Calculated properties

compound & symmetry & system & method & remark & calculated energy gap [eV] & expt. \\
\hline
COSe & R3m & P = 1 GPa & HSE06+D3 & - & 4.99 & - \\
ZrxHf1−xO2 (x = 0.75) & P21/c & disordered solid solution & HSE & - & 5.27 & - \\
Ag3Sc2Y3 & Immm & - & r²SCAN & - & 0.00 & - \\
NiAs-type BeTe & P63/mmc & at 20 GPa & SCAN & - & 0.00 & BeTe (zinc blende, F-43m) at ambient pressure: band gap 2.8 eV (300 K, indirect, optical reflection) \\
Ac2CrAlO6 & P4/mmm & - & r²SCAN+rVV10 & not the ground state & 1.86 & - \\
γ-NOTa & - & - & r²SCAN & - & 2.64 & optical gap 2.15 eV (roughly, at an unstated temperature) \\
B2 CoTi & Pm-3m & (110)-plane biaxial strain: +3% & HSE & doubtful & 0.00 & unstrained CoTi (Pm-3m): band gap 0 eV (a metal, no gap) \\
K2GaAs2 & P21/c & - & r²SCAN+rVV10 & - & 1.45 & - \\
Br2HgIK & P21/m & - & r²SCAN+rVV10 & - & 2.36 & - \\
C28H26N2O4Ti & C2 & - & HSE & - & 2.79 & - \\
half-Heusler GePtTi & - & ε_[001] = +2%, uniaxial & DSH & - & 1.29 & - \\
Ba2CoMoO6 & Fm-3m & - & GW (G0W0@r²SCAN) & - & 1.66 & - \\
NaLi3Mg4Sb4O16 & I-42d & - & HSE & - & 4.72 & - \\
cubic perovskite AgNiF3 & Pm-3m & - & HSE & doubtful & 3.65 & - \\
PbSnSSe & R3m & -2% biaxial strain in the (0001) plane & GGA-PBEsol & - & 0.00 & - \\
Ba2O7V2 & P-1 & - & HSE & - & 4.47 & - \\
ordered Hf0.75Ti0.25S2 & - & nanosheet, -1.5% in-plane biaxial strain & HSE & - & 1.42 & - \\
Cu2CaSnSe3S & Cm & - & HSE03 & - & 1.41 & - \\
HgO6Si2Zn & R3 & - & HSE12+SOC & - & 4.31 & - \\
InO6TeY & P312 & - & HSE & - & 4.63 & - \\
As2BaCrNi & I-4m2 & (100)-plane biaxial strain: +3.6% & HSE & doubtful & 0.00 & - \\
ordered Mg0.2Zn0.8Sc & P4/mmm & (101) surface plane, 9.7 Å thick film & BEEF-vdW & - & 0.00 & - \\
K4Np3S8U & R-3m & - & HSE & - & 0.54 & - \\
Se2Si & P42/nmc & - & HSE06+D3 & - & 1.82 & Se2Si (phase not stated): band gap 2.4 eV \\